DFT results

Calculations on PdO2F2 [P-1] with HSE06 yield a high-frequency dielectric constant ε_∞ of 4.80, a real part of the refractive index of 2.19, a birefringence of 1.088, a sub-gap reflectivity R of 0.139 and an electronic contribution to the polarizability of 8.17 Å³ per formula unit.

Calculations on Bi2Mg6AsN [Fm-3m] with HSE06 yield a high-frequency dielectric constant ε_∞ of 15.8, a real part of the refractive index of 3.97, a birefringence of 0.000, a sub-gap reflectivity R of 0.357 and an electronic contribution to the polarizability of 40.8 Å³ per formula unit.

With r²SCAN+U and HSE06, we obtain for Mo2CaBa3O9 [C2] a high-frequency dielectric constant ε_∞ of 4.99, an ε_ion of 25.2, a real part of the refractive index of 2.23, a birefringence of 0.070, a sub-gap reflectivity R of 0.146 and an electronic contribution to the polarizability of 29.6 Å³ per formula unit.

With r²SCAN+U and HSE06, we obtain for RhCoSrO6 [P1] a high-frequency dielectric constant ε_∞ of 9.15, an ε_ion of 9.17, a real part of the refractive index of 3.02, a birefringence of 1.536, a sub-gap reflectivity R of 0.253 and an electronic contribution to the polarizability of 20.4 Å³ per formula unit.

With r²SCAN and r²SCAN+rVV10, we obtain for Bi2La4S9 [Pnma] a high-frequency dielectric constant ε_∞ of 8.54, an ε_ion of 17.6, a real part of the refractive index of 2.92, a birefringence of 0.054, a sub-gap reflectivity R of 0.240 and an electronic contribution to the polarizability of 63.1 Å³ per formula unit.

Calculations on monoclinic aluminum orthoniobate with r²SCAN yield a high-frequency dielectric constant ε_∞ of 3.83, an ε_ion of 7.34, a real part of the refractive index of 1.96, a birefringence of 0.090, a sub-gap reflectivity R of 0.105 and an electronic contribution to the polarizability of 8.20 Å³ per formula unit.

Calculations on body-centered cubic trisilver phosphate with r²SCAN (remark: has imaginary modes) yield a high-frequency dielectric constant ε_∞ of 4.10, a real part of the refractive index of 2.03, a birefringence of 0.000, a sub-gap reflectivity R of 0.115, an electronic contribution to the polarizability of 13.2 Å³ per formula unit and a frequency of the highest polar LO mode of 1007 cm^-1. Experiment gives it a refractive index of 1.975 (powder, at 589 nm, grain immersion in index oils).

Calculations on HoKRb2F6 [P21/c] with HSE06 yield a high-frequency dielectric constant ε_∞ of 1.95, a real part of the refractive index of 1.40, a birefringence of 0.004, a sub-gap reflectivity R of 0.027 and an electronic contribution to the polarizability of 11.2 Å³ per formula unit.

With HSE06, we obtain for Ag2SiTe3 [Cmc21] a high-frequency dielectric constant ε_∞ of 8.87, a real part of the refractive index of 2.98, a birefringence of 0.193, a sub-gap reflectivity R of 0.247 and an electronic contribution to the polarizability of 31.0 Å³ per formula unit.

Calculations on ScAgCaSe3 [P21/m] with r²SCAN yield a high-frequency dielectric constant ε_∞ of 7.89, an ε_ion of 11.9, a real part of the refractive index of 2.81, a birefringence of 0.185, a sub-gap reflectivity R of 0.226 and an electronic contribution to the polarizability of 23.0 Å³ per formula unit.

With HSE06, we obtain for AgNiGaF6 [P-31c] a high-frequency dielectric constant ε_∞ of 2.26, a real part of the refractive index of 1.50, a birefringence of 0.033, a sub-gap reflectivity R of 0.040 and an electronic contribution to the polarizability of 8.57 Å³ per formula unit.

Calculations on GdRuO4 [P-1] with HSE06 yield a high-frequency dielectric constant ε_∞ of 7.26, a real part of the refractive index of 2.69, a birefringence of 0.290, a sub-gap reflectivity R of 0.210 and an electronic contribution to the polarizability of 11.9 Å³ per formula unit.

With r²SCAN+U, we obtain for Ni3ZnO7 [R-3] a high-frequency dielectric constant ε_∞ of 8.87, an ε_ion of 3.15, a real part of the refractive index of 2.98, a birefringence of 1.060, a sub-gap reflectivity R of 0.247 and an electronic contribution to the polarizability of 19.1 Å³ per formula unit.

Calculations on SnAg2BaSe4 [I222] with r²SCAN and r²SCAN+rVV10 yield a high-frequency dielectric constant ε_∞ of 7.19, an ε_ion of 5.34, a real part of the refractive index of 2.68, a birefringence of 0.309, a sub-gap reflectivity R of 0.209 and an electronic contribution to the polarizability of 35.7 Å³ per formula unit.

With HSE06, we obtain for RuSrO4 [I41/amd] a high-frequency dielectric constant ε_∞ of 3.27, a real part of the refractive index of 1.81, a birefringence of 0.128, a sub-gap reflectivity R of 0.083 and an electronic contribution to the polarizability of 10.2 Å³ per formula unit.

Calculations on PtNiY2O6 [P21/c] with r²SCAN+U and HSE06 yield a high-frequency dielectric constant ε_∞ of 5.07, an ε_ion of 9.73, a real part of the refractive index of 2.25, a birefringence of 0.069, a sub-gap reflectivity R of 0.148 and an electronic contribution to the polarizability of 15.7 Å³ per formula unit.

Calculations on ditantalum pentoxide [Pbam] with r²SCAN yield a high-frequency dielectric constant ε_∞ of 3.65, an ε_ion of 9.01, a real part of the refractive index of 1.91, a birefringence of 0.205, a sub-gap reflectivity R of 0.098 and an electronic contribution to the polarizability of 13.5 Å³ per formula unit. In the lab, Ta2O5 (phase not stated) shows an electronic permittivity of 4.84 (from refractive index squared) and a refractive index of 2.27 (at 488 nm).

With HSE06, we obtain for grattarolaite (Fe3O7P) a high-frequency dielectric constant ε_∞ of 4.14, a real part of the refractive index of 2.04, a birefringence of 0.050, a sub-gap reflectivity R of 0.116 and an electronic contribution to the polarizability of 15.6 Å³ per formula unit.

With r²SCAN and HSE06, we obtain for IrNd2K2O7 [R-3c] a high-frequency dielectric constant ε_∞ of 4.49, an ε_ion of 10.3, a real part of the refractive index of 2.12, a birefringence of 0.143, a sub-gap reflectivity R of 0.129 and an electronic contribution to the polarizability of 22.7 Å³ per formula unit.

Calculations on Nb2O3 [R-3] with r²SCAN yield a high-frequency dielectric constant ε_∞ of 16.7, an ε_ion of 9.81, a real part of the refractive index of 4.08, a birefringence of 1.510, a sub-gap reflectivity R of 0.368 and an electronic contribution to the polarizability of 13.7 Å³ per formula unit.

Calculations on BeZn3S4 [I-42m] with r²SCAN yield a high-frequency dielectric constant ε_∞ of 5.33, a lowest optical phonon frequency at Γ of 105 cm^-1, a highest Γ-point phonon frequency including LO–TO splitting of 548 cm^-1 and a mean polar phonon frequency of 276 cm^-1.

With r²SCAN, we obtain for Mg2SrO3 [Immm] a high-frequency dielectric constant ε_∞ of 3.27, an ε_ion of 10.9, a real part of the refractive index of 1.81, a birefringence of 0.038, a sub-gap reflectivity R of 0.083 and an electronic contribution to the polarizability of 7.54 Å³ per formula unit.

With r²SCAN, we obtain for monoclinic sodium hexafluoroscandate a high-frequency dielectric constant ε_∞ of 1.98, a real part of the refractive index of 1.41, a birefringence of 0.008, a sub-gap reflectivity R of 0.029, an electronic contribution to the polarizability of 7.60 Å³ per formula unit and a frequency of the highest polar LO mode of 590 cm^-1. As measured, it has a refractive index of 1.368 (β, at 589 nm, in the basal plane).

Calculations on BaCo(SeO4)2 [R-3] with HSE06 yield a high-frequency dielectric constant ε_∞ of 3.09, a real part of the refractive index of 1.76, a birefringence of 0.050, a sub-gap reflectivity R of 0.076 and an electronic contribution to the polarizability of 16.2 Å³ per formula unit.

With HSE06, we obtain for CuCa5O6 [C2/m] a high-frequency dielectric constant ε_∞ of 3.69, a real part of the refractive index of 1.92, a birefringence of 0.038, a sub-gap reflectivity R of 0.100 and an electronic contribution to the polarizability of 17.7 Å³ per formula unit.

With HSE06, we obtain for lanarkite-type lead oxymolybdate a high-frequency dielectric constant ε_∞ of 4.19, a real part of the refractive index of 2.05, a birefringence of 0.111, a sub-gap reflectivity R of 0.118 and an electronic contribution to the polarizability of 17.2 Å³ per formula unit. In the lab, it shows a refractive index of 2.18 (single crystal, at 633 nm).

With r²SCAN, we obtain for strontium metavanadate [C2/c] a high-frequency dielectric constant ε_∞ of 3.12, an ε_ion of 4.00, a real part of the refractive index of 1.77, a birefringence of 0.200, a sub-gap reflectivity R of 0.077 and an electronic contribution to the polarizability of 15.7 Å³ per formula unit.

With HSE06, we obtain for stannite-type copper zinc silicon selenide a high-frequency dielectric constant ε_∞ of 7.16, a real part of the refractive index of 2.68, a birefringence of 0.062, a sub-gap reflectivity R of 0.208 and an electronic contribution to the polarizability of 27.1 Å³ per formula unit.

With r²SCAN, we obtain for Ba3CdTa2O9 [P-3m1] a high-frequency dielectric constant ε_∞ of 4.37, an ε_ion of 41.1, a real part of the refractive index of 2.09, a birefringence of 0.023, a sub-gap reflectivity R of 0.125 and an electronic contribution to the polarizability of 27.6 Å³ per formula unit.

Calculations on MoAgNaO4 [Pnma] with HSE06 yield a high-frequency dielectric constant ε_∞ of 3.36, a real part of the refractive index of 1.83, a birefringence of 0.125, a sub-gap reflectivity R of 0.086 and an electronic contribution to the polarizability of 10.7 Å³ per formula unit.

Calculations on CuMnO3 [P-1] with PBEsol+U yield a high-frequency dielectric constant ε_∞ of 9.20, an ε_ion of 6.56, a real part of the refractive index of 3.03, a birefringence of 0.265, a sub-gap reflectivity R of 0.254 and an electronic contribution to the polarizability of 8.51 Å³ per formula unit.

With HSE06, we obtain for V2Sc2O7 [Fd-3m] a high-frequency dielectric constant ε_∞ of 5.81, a real part of the refractive index of 2.41, a birefringence of 0.000, a sub-gap reflectivity R of 0.171 and an electronic contribution to the polarizability of 16.7 Å³ per formula unit.